Simulation summary

largely disordered Zr3Ni on top of Al2O3, with 2 O/nm² at the interface was studied in r2SCAN meta-GGA (remark: a learned potential made the glass), where its work function Φ of the detached electrode equals 3.330 eV and its work of separation W_sep without relaxation equals 4.060 J/m².

Within r2SCAN+rVV10, Bi2CuHfS5 (Cmc2_1, No. 36) is found to have an enthalpy of formation of -0.78 eV per atom.

ZnBeTe2 (Cm) (at 300 K) was studied in r2SCAN+rVV10, where its κ_ph ∥ a equals 14 W m⁻¹ K⁻¹, its κ_ph ∥ b equals 18 W m⁻¹ K⁻¹ and its lattice thermal conductivity κ_l in the c direction equals 16 W m⁻¹ K⁻¹.

A (110) slab of Y2MgGe2 (P4/mbm, No. 127) was studied in DFT (PBEsol), where its work function φ equals 3.41 eV.

Ba2ZnWO6 (Fm-3m) was studied in r2SCAN meta-GGA, where its enthalpy of formation equals -2.71 eV per atom.

Within DFT (PBEsol), Ga3B2P5 (Imm2) is found to have a lowest optical-branch frequency at the BZ center (negative for an imaginary mode) of 90.58 cm⁻¹.

Within HSE06, corrected for spin-orbit coupling, 2H-tungsten diselenide is found to have an enthalpy of formation of -0.61 eV per atom. Measurements on it find a formation enthalpy of -190 kJ/mol (at 298 K).

Within r2SCAN+U, CaV2O4 (Fddd) is found to have a shear modulus of 31 GPa and a Young's modulus of 85 GPa.